r²SCAN run on V6RhPd [Pm-3], neutral Vac_Rh defect, 32 atoms/cell finished: mean outward NN displacement Δr around the defect = -0.056 angstrom, largest host-atom relaxation distance = 0.061 angstrom
PET-OMat-S (machine-learned potential) run on Hf2Zn2Sn [Cmmm] finished: cell volume per atom = 18.8 Å³/atom
r2SCAN with HSE06 band edges run on 27R-carborundum, Li_i defect, growth conditions giving the lowest defect formation energy finished: E_form (E_F at midgap) = 1.34 eV
PET-OMat-S (machine-learned potential) run on Na2SiN2 [C2/m] finished: lowest zone-center optical phonon frequency (negative if imaginary) = 115.5 1/cm
HSE run on HfMo5 [Cmmm] (remark: without LO-TO splitting) finished: highest phonon wavenumber at q = 0 (without LO–TO splitting) = 281 1/cm
HSE06 + SOC run on In0.875Al0.125P0.75Sb0.25–InAs heterointerface on InAs(110) finished: electron barrier from the first layer into the second layer = -0.452 eV, hole barrier from the first layer into the second layer = 0.0334 eV, theoretical band gap of the first layer = 0.718 eV, theoretical band gap of the second layer = 0.300 eV
r²SCAN run on Y3Co3Si7 [Amm2] finished: unscreened intraband plasma energy = 3.44 eV, unscreened plasma energy (minimum over polarisation directions) = 2.05 eV, energy of the lowest plasmon mode = 17.34 eV, −Re(ε)/Im(ε) at a wavelength of 633 nm = 0.02, α_s (opaque sample) = 44 %, daylight transmittance of a 10 nm film = 24 %
r²SCAN run on Sr2Pd2In [Immm] finished: volume-normalised absorption cross-section of a small spherical particle in water over 400–700 nm = 31 μm²/μm³, volume-normalised absorption cross-section of a small spherical particle in water over 700–1350 nm = 6.6 μm²/μm³
r2SCAN+rVV10 run on K2ZrSnTe4 [P2/m] finished: electric field gradient V_zz at Zr = -6.01 ×10²¹ V/m², (V_xx − V_yy)/V_zz at the Zr site = 0.04, magnitude of the Zr quadrupole coupling constant = 25.6 MHz, highest pure quadrupole resonance frequency of zirconium = 7.67 MHz, electric field gradient V_zz at Sn = 1.94 ×10²¹ V/m², (V_xx − V_yy)/V_zz at the Sn site = 0.19
GGA-PBEsol run on Ti3Mn2Fe [P4/mmm], +3% biaxial strain in the (001) plane, other dimensions held finished: lowest zone-center optical phonon frequency (negative if imaginary) = 99.82 1/cm
r²SCAN run on NaF (sodium fluoride) [P6_3/mmc] finished: E_f = -2.91 eV/atom; vs experiment: NaF (Fm-3m): formation enthalpy = -136.6 kcal/mol (298 K)
r²SCAN run on TaNbW4Mo2 [P-4m2] finished: volume-normalised absorption cross-section of a small spherical particle in water over 400–700 nm = 11 μm²/μm³, volume-normalised absorption cross-section of a small spherical particle in water over 700–1350 nm = 4.0 μm²/μm³
r²SCAN run on Ti2CSe [P6_3/mmc] finished: total magnetic moment per atom = 0.00 μB/atom
r²SCAN run on Ag2BeF6 [P2/c] finished: elastic shear modulus = 24 GPa, Young's modulus = 62 GPa
PBEsol+DMFT run on TiRhCo2 [I4/mmm], at 4.5 GPa finished: largest paramagnetic-state d-shell local moment at long times = 0.370 μB, largest instantaneous d-shell magnetic moment = 1.600 μB, quasiparticle mass enhancement 1/Z = 1.535
MACE-MPA-0+D3(BJ) (machine-learned potential) run on Pb2ZrTiO6 (lead zirconate titanate 50/50) [P4/mmm] finished: cell volume per atom = 13.5 Å³/atom
r2SCAN+rVV10 run on C10H16AgF6N4P [C2/c] finished: hull distance = 200 meV atom⁻¹, cohesive energy of the solid = 4.43 eV/atom, volumetric mass density = 2.02 g/cm3
r2SCAN+rVV10 run on CuAl (11-2) [C2/m] on top of RbI (110) [Fm-3m], fit 3 (remark: this method failed a lab check: work of separation) finished: work per unit area to separate the interface into two free surfaces = 0.376 J/m^2
r2SCAN's bands fitted to HSE06's (with spin-orbit coupling) run on KGaSb4 [Pnma] finished: E_g of the adopted band structure in HSE06 with spin-orbit interaction = 0.71 eV
r²SCAN run on LaNiGe2 [Cmcm] finished: 44 component of the elastic stiffness tensor in Voigt notation = 69.3 GPa, 55 component of the elastic stiffness tensor in Voigt notation = 51.9 GPa, 66 component of the elastic stiffness tensor in Voigt notation = 65.5 GPa
r²SCAN run on La2Mg17 [R-3m] finished: 11 component of the elastic stiffness tensor in Voigt notation = 83.4 GPa, 12 component of the elastic stiffness tensor in Voigt notation = 22.2 GPa, 13 component of the elastic stiffness tensor in Voigt notation = 15.6 GPa, 33 component of the elastic stiffness tensor in Voigt notation = 87.9 GPa, 44 component of the elastic stiffness tensor in Voigt notation = 30.4 GPa, 14 component of the elastic stiffness tensor in Voigt notation = -1.6 GPa
r2SCAN+U run on Ca3CeV4O12 [Pm] finished: cell volume per atom = 11.1 Å³/atom
rVV10 run on C6F4I2 [P2_1/c], P = 0.5 GPa finished: cell volume per atom = 16.6 Å³/atom; vs experiment: C6F4I2 (P21/c) at ambient pressure: volume = 17.39 Å³/atom (180 K, diffraction)
r²SCAN run on Cs2KI3 [P-3m1], (10-10) surface, 13.6 Å thick layer finished: E_surf = 0.22 J/m^2
r2SCAN+rVV10 run on CsErZnTe3 [Cmcm], at a temperature of 300 K finished: cubic-to-harmonic force ratio in percent at classical thermal displacements = 22, Γ_4ph as a percentage of Γ_total for heat-carrying phonons = 11, coherences' conductivity κ_C as a percentage of total lattice thermal conductivity = 6
r2SCAN+rVV10 run on TlLa4Te3 [Pm-3m] finished: E_f = -1.55 eV/atom
HSE run on A15 trichromium silicide, ε_biax = -3% in the (111) plane, all other strains zero finished: lowest zone-center optical phonon frequency (negative if imaginary) = 239.3 1/cm
r2SCAN with HSE06 band edges run on Cu2MgO4 [I4_1/a], Al_Mg defect, μ_i fixed by the host's decomposition phases finished: E_form (E_F at midgap) = 0.85 eV
HSE run on NaZnAs [P4/nmm] finished: theoretical electronic band gap = 1.20 eV
GGA-PBEsol run on L10 NbIr finished: lowest zone-center optical phonon frequency (negative if imaginary) = 151.9 1/cm
r2SCAN+U+rVV10 run on V6O5F19 [P1] finished: max. atomic-sphere spin moment m_s = 0.74 μB
r²SCAN run on HfPd3Pt4 [Immm] finished: ρλ along the worst axis = 22.3 ×10⁻¹⁶ Ω m²